Computed values

Within DFT (r2SCAN), Hf2Ag3 [#129] is found to have an energy above hull of 42 meV/atom, a cohesive energy of 4.31 eV/atom, a states at Fermi level of 0.25 per eV per atom, an unenhanced Sommerfeld coefficient of 2.95 mJ/(mol K²), a density of 12.04 g/cm³ and a formation energy with spin-orbit coupling of -0.047 eV/atom.
BaRuGe3 [I4mm] was studied in DFT (r2SCAN), where its energy above hull equals 120 meV/atom, its cohesive energy equals 4.39 eV/atom, its states at Fermi level equals 0.54 per eV per atom, its unenhanced Sommerfeld coefficient equals 6.40 mJ/(mol K²) and its density equals 7.07 g/cm³.
Within DFT (r2SCAN), K3CeTa2O9 [P-3m1] is found to have an energy above hull of 79 meV/atom, a cohesive energy of 5.99 eV/atom, a states at Fermi level of 0.35 per eV per atom, an unenhanced Sommerfeld coefficient of 12.3 mJ/(mol K²), a density of 5.92 g/cm³ and a formation energy with spin-orbit coupling of -2.791 eV/atom.
AuBe [P213] was studied in DFT (r2SCAN), where its energy above hull equals 0.0 meV/atom, its cohesive energy equals 3.74 eV/atom, its states at Fermi level equals 0.27 per eV per atom, its unenhanced Sommerfeld coefficient equals 1.26 mJ/(mol K²), its density equals 13.29 g/cm³ and its formation energy with spin-orbit coupling equals -0.167 eV/atom. Measurements on it find a Sommerfeld coefficient of 1.85 mJ/(mol K²) (at a low temperature, from the heat capacity, on a polycrystal).
Ba2AgZn2Al [#72] was studied in DFT (r2SCAN), where its energy above hull equals 58 meV/atom, its cohesive energy equals 2.46 eV/atom, its states at Fermi level equals 0.59 per eV per atom, its unenhanced Sommerfeld coefficient equals 8.34 mJ/(mol K²) and its density equals 5.19 g/cm³.
SrAuSn3 [Cmmm] was studied in DFT (r2SCAN), where its energy above hull equals 49 meV/atom, its cohesive energy equals 3.44 eV/atom, its states at Fermi level equals 0.30 per eV per atom, its unenhanced Sommerfeld coefficient equals 3.60 mJ/(mol K²), its density equals 7.55 g/cm³ and its formation energy with spin-orbit coupling equals -0.446 eV/atom.
Within DFT (r2SCAN), Sc3Mg3In2 [#38] is found to have an energy above hull of 84 meV/atom, a cohesive energy of 3.00 eV/atom, a states at Fermi level of 0.44 per eV per atom, an unenhanced Sommerfeld coefficient of 8.32 mJ/(mol K²) and a density of 4.03 g/cm³.
Within DFT (r2SCAN), Ba3Ag2In3 [#12] is found to have an energy above hull of 78 meV/atom, a cohesive energy of 2.80 eV/atom, a states at Fermi level of 0.65 per eV per atom, an unenhanced Sommerfeld coefficient of 12.24 mJ/(mol K²) and a density of 5.96 g/cm³.